Simulation summary

SnTaTi2 (Cmcm) / r2SCAN meta-GGA / Sn 5p PDOS per atom integrated over occupied states: 3.2 / barycentre of the filled part of the Sn 5p band referenced to the Fermi energy: -3.16 eV
ScKS2 (P63/mmc) / r2SCAN meta-GGA / heat of formation: -2.03 eV per atom
MnAu4In (P4/mmm) / r²SCAN with spin–orbit coupling / MAE/V: -0.60 MJ/m³
Ga2InAu4 (R-3m) / r2SCAN meta-GGA / electric field gradient (EFG) V_zz at indium nuclei: -5.93 ×10²¹ V/m² / (V_xx − V_yy)/V_zz at the In site: 0.00 / magnitude of the In quadrupole coupling constant: 111 MHz / position of the highest-frequency peak in the indium NQR spectrum: 18.5 MHz / electric field gradient (EFG) V_zz at gallium nuclei: 1.61 ×10²¹ V/m² / (V_xx − V_yy)/V_zz at the Ga site: 0.00
RbCaPO4 (P21/m) / r2SCAN meta-GGA / distance to the convex hull: 0.0 meV per atom / cohesive energy (E_coh): 5.36 eV per atom / mass per unit volume: 3.28 g/cm³
GeSe (R-3m) / HSE06 with spin–orbit coupling / undoped electrical conductivity over relaxation time along the a axis at 300 K: 0.051 ×10¹⁸ per Ω m s / undoped electrical conductivity over relaxation time along the a axis at 600 K: 1.1 ×10¹⁸ per Ω m s / undoped electrical conductivity over relaxation time along the a axis at 900 K: 3.9 ×10¹⁸ per Ω m s / undoped conductivity σ along lattice vector c divided by scattering time τ at 300 K: 0.045 ×10¹⁸ per Ω m s / undoped conductivity σ along lattice vector c divided by scattering time τ at 600 K: 0.82 ×10¹⁸ per Ω m s / undoped conductivity σ along lattice vector c divided by scattering time τ at 900 K: 2.5 ×10¹⁸ per Ω m s
CuHf2Ge2(20-1) surface (C2/m) / r2SCAN meta-GGA / work function Φ: 4.46 eV
Ag2GeTeO6 (R3) / r2SCAN meta-GGA / heat of formation: -1.03 eV per atom
MnMoGe (I4/mmm) / r²SCAN with spin–orbit coupling / MAE/V: -2.27 MJ/m³ / anisotropy energy E_ani: -0.62 meV per magnetic atom
SrMg2Sb2 (P-3m1) / r²SCAN+rVV10 / bulk-to-shear modulus ratio: 1.44 / compressional wave velocity: 4.42 km/s / speed of sound (transverse waves): 2.66 km/s / average acoustic velocity: 2.94 km/s / Debye characteristic temperature: 282 K / minimum lattice contribution to the thermal conductivity: 0.56 W m-1 K-1
Al3GdPb2O8 (Pn-3m) / HSE06 hybrid DFT / theoretical smallest valence-to-conduction band separation at the same k-point: 4.37 eV / theoretical E_g (with SOC): 3.55 eV
ZnZrNb2O8 (P2) / r²SCAN+U, scaled to measurement / Mn²⁺ luminescence energy from r2SCAN+U: 1.89 eV
Y2AgAuO4 (P-6m2) / HSE06 hybrid DFT / theoretical band-gap energy: 3.44 eV
Eu2CsF7 (Fd-3m) / r²SCAN+rVV10 / volume: 17.6 Å^3/atom
LaBaTlBr6 (P-31c) / r²SCAN+rVV10 / electric field gradient (EFG) V_zz at thallium nuclei: 4.46 ×10²¹ V/m² / (V_xx − V_yy)/V_zz at the Tl site: 0.00 / electric field gradient (EFG) V_zz at barium nuclei: 4.73 ×10²¹ V/m² / (V_xx − V_yy)/V_zz at the Ba site: 0.00 / magnitude of the Ba quadrupole coupling constant: 27.0 MHz / position of the highest-frequency peak in the barium NQR spectrum: 13.5 MHz
Ir4Zr2MgY (R-3m) / r2SCAN meta-GGA / reflectivity (450 nm): 40 % / reflectivity (550 nm): 42 % / reflectivity (633 nm): 50 % / reflectivity (650 nm): 52 %
KInO2 (R-3m), on the lattice of KLuO2 / HSE06 hybrid DFT / theoretical direct gap E_g,dir: 3.506 eV
OsAg3Br2F6 (C2/m) / r²SCAN shifted to the HSE06 gap / theoretical onset energy in excess of the band gap E_g: 0.09 eV / absorption threshold for vertical transitions at α = 10 μm⁻¹: 2.36 eV / optical absorption coefficient for vertical transitions at a wavelength of 589 nm: 2.7 per μm / theoretical maximum power conversion efficiency of a 0.5 μm thick solar cell from direct absorption: 19.5 %
Ga (R-3m) / HSE06 hybrid DFT / lowest optical phonon frequency at Γ (imaginary shown as negative): 37.03 cm⁻¹
Zn4Cu8Y (I4/mmm) / r2SCAN meta-GGA / bare plasma frequency ω_pl: 5.71 eV / square root of the mean-square Fermi velocity: 7.25 ×10⁵ m/s / product of resistivity and mean free path: 11.6 ×10⁻¹⁶ Ω m² / minimum plasma frequency: 5.12 eV / maximum Drude plasma frequency: 5.98 eV / ρλ product along the best axis: 10.6 ×10⁻¹⁶ Ω m²
Pt/InGaP2(001) metal-semiconductor junction / r²SCAN with HSE06 band edges (remark: this method failed a lab check: a barrier's change between two contacts on one III–V crystal; this method failed a lab check: a barrier's change between two nitrides or other such compounds on Si or Ge) / electron injection barrier: 0.964 eV / hole injection barrier: 0.769 eV
K3Li2ZnF8 (C2/m) / r2SCAN meta-GGA / magnitude of the Zn quadrupole coupling constant: 6.17 MHz / position of the highest-frequency peak in the zinc NQR spectrum: 1.68 MHz
ZnSiAsP (I212121), electron carriers / HSE06 with spin–orbit coupling / Seebeck coefficient at 900 K and a carrier concentration of 1e+18 cm⁻³: -617 μV/K / Seebeck coefficient at 900 K and a carrier concentration of 1e+19 cm⁻³: -419 μV/K / Seebeck coefficient at 900 K and a carrier concentration of 1e+20 cm⁻³: -231 μV/K / Seebeck coefficient at 900 K and a carrier concentration of 1e+21 cm⁻³: -94 μV/K
chalcopyrite CuTlSe2 / PBE+D3 / unit cell dimension a: 5.877 Å / c-axis lattice parameter: 11.835 Å [experiment: a = 5.844, c = 11.65 Å (chalcopyrite, L.T., 298 K)]
VNb3Ta4 (P4/mmm), neutral antisite Nb on the vanadium sublattice, 32-atom supercell, referenced to the pure elements / r2SCAN meta-GGA / formation energy: 0.01 eV
Ba2CuO2Cl (R-3m), wavelength: 248, thickness: 2000, diameter: 80, bias: 5, gap: HSE06, bands: semilocal, electron mobility: 11, permittivity: 11 / HSE06, with r²SCAN's spin-orbit correction (remark: with an input set by hand) / theoretical photodiode band gap: 3.94 eV
TaNb2Si2 (P4/mbm) / r2SCAN meta-GGA / reflectivity (450 nm): 46 % / reflectivity (550 nm): 53 % / reflectivity (633 nm): 56 % / reflectivity (650 nm): 56 %
beta-PbO (Pbcm), +0.5% biaxial strain in the (100) plane / rVV10 / volume: 20.1 Å^3/atom [experiment: unstrained PbO (Pbcm): volume = 19.30 Å³/atom (diffraction)]
perovskite CuRbF3 (I4/mcm) / MS2 (remark: doubtful: it includes the strain energy of another functional's geometry) / heat of formation: -1.98 eV per atom
BiYSr (I4/mmm) / r²SCAN+rVV10 / unscreened Drude ħω_p: 2.43 eV / lowest bare plasma energy over all polarisations: 1.04 eV / lowest-energy plasmon: 12.12 eV / solar absorptance α_s (opaque): 65 % / luminous transmittance of a 10 nm thick film: 43 % / width of the hyperbolic frequency range: 0.27 eV
VZrO4 (P2/c), double counting: following, bands: r2scan, kelvin: 1200 / r²SCAN+DMFT at 1200 K / relative DMFT spectral weight of the magnetic ions at the poorer gap edge (taken as 0 for no gap or a gap set by a wide band): 82 %
fluorite CaF2(110) with a perovskite YScO3(100) overlayer / r²SCAN+rVV10 with HSE06 band edges / valence band lineup (film measured from the substrate): 3.58 eV / conduction band lineup (film measured from the substrate): 0.39 eV